DFT results

Within HSE06, monoclinic ordered ZrI1.5Cl0.5 (P2_1/m) is found to have a calculated band gap of 0.4 eV.
Within LDA (VWN), rock salt scandium monosulphide (Fm-3m) is found to have a calculated band gap of 0.0 eV. Experimentally, ScS (Fm-3m) has a band gap of 0 eV (metallic, no gap).
monoclinic PdI2Br (C2/c) was studied in HSE06, where its calculated band gap equals 0.4 eV.
Within LDA, antifluorite disodium selenide is found to have a calculated band gap of 2.1 eV.